Calculated properties

compound & space group & case & functional & remark & electron-phonon resistivity at 300 K [μΩ cm] & measured \\
\hline
Sc$_3$N$_2$S & #164 & - & DFT-PBEsol & - & 14.6 & - \\
BaLaPt2Sb2 & P-3m1 & - & DFT-r2SCAN & - & 31.6 & - \\
Mo2CGe & P63/mmc & on the lattice of Ti2CGe & DFT-PBEsol & - & 27.0 & - \\
CsCl-type PdCu & - & under an applied pressure of 5 GPa & DFT-r2SCAN & - & 3.5 & PdCu (Pm-3m) at ambient pressure: resistivity 5.48 μΩ cm (polycrystal, 295 K, resistometry) \\
CaRuGe & #129 & - & DFT-PBEsol & - & 54.0 & - \\
CsSrAuHg$_3$ & #156 & - & DFT-PBEsol & - & 58.8 & - \\
Ti$_2$MoAl & #225 & - & DFT-PBEsol & - & 36.5 & - \\
β-NiAl & - & - & DFT-PBEsol & - & 5.5 & resistivity 22 μΩ cm (cubic) \\
TaMo$_3$ & #123 & - & DFT-PBEsol & - & 4.4 & - \\
ZrWTi$_2$Ge$_4$ & #119 & - & DFT-PBEsol & doubtful & 164.7 & - \\
CoPtO$_2$ delafossite & - & - & DFT-PBEsol & - & 4.0 & resistivity 1.82 μΩ cm (in the basal plane, 295 K, ion-beam-patterned bars) \\
Li$_2$CuAl & #216 & - & DFT-PBEsol & - & 6.2 & - \\
MgAuSb & #216 & - & DFT-r2SCAN & - & 27.0 & - \\
fcc Ca & #225 & -1.5% biaxial strain parallel to (001) & DFT-r2SCAN & - & 6.1 & unstrained Ca (Fm-3m): resistivity 3.45 μΩ cm (293 K, electrical conductivity) \\
β-LiAl & - & under an applied pressure of 15 GPa & DFT-r2SCAN & - & 30.3 & LiAl (Fd-3m) at ambient pressure: resistivity 21 μΩ cm (295 K) \\
L11 PtAg & - & - & DFT-PBEsol & - & 3.7 & - \\
HfCuGeAs & P4/nmm & - & DFT-PBEsol & - & 15.8 & - \\
TaNbAg2 & P4/mmm & - & DFT-PBEsol & - & 16.4 & - \\
HfAl$_2$ & #139 & - & DFT-PBEsol & - & 17.3 & - \\
half-Heusler MgCuBi & - & - & DFT-PBEsol & - & 14.6 & - \\
tetragonal SnP & - & - & DFT-PBEsol & - & 7.7 & - \\
antiperovskite Y$_3$SnC & - & - & DFT-r2SCAN & - & 33.6 & - \\
kotulskite (PdTe) & P63/mmc & +0.75% biaxial strain in the (0001) plane & DFT-PBEsol & - & 21.5 & unstrained PdTe (NiAs-type hexagonal, P63/mmc): resistivity 61.7 μΩ cm (single crystal, 300 K, four-probe resistivity) \\
osbornite (TiN) & - & uniaxial [111] strain of -2% & DFT-PBEsol & - & 13.6 & unstrained TiN (Fm-3m): resistivity 25 μΩ cm (bulk) \\